Formula  Space group  Case  measured  Functional  Calculated band gap [eV]
hexagonal CsYSe2  P63/mmc  -  -  hybrid DFT (HSE06)  2.70
Zn2SSe  P-4m2  -  -  DFT-LDA  1.59
monoclinic Li2HfO3  C2/c  -  -  DD-r2SCANH with spin-orbit coupling  7.31
triclinic Bi2SiO5  P-1  -  -  hybrid DFT (HSE06)  4.10
Ca2V2O7  C2/m  -  Ca2V2O7 (P-1): band gap = 2.67 eV (powder, UV-visible absorption edge)  DFT (r2SCAN)  3.61
trigonal Si2IBr  P3m1  -  -  hybrid DFT (HSE06)  1.49
C15 ZrMo2  -  +2.4% biaxial strain in the (001) plane, other dimensions held  unstrained ZrMo2 (Laves, Fd-3m): band gap = 0 eV (a metal, no gap)  RPBE  0.00
rhombohedral CdZnTe2  R3m  +3.38% shear strain between [1-100] and [11-20]  -  WC  0.58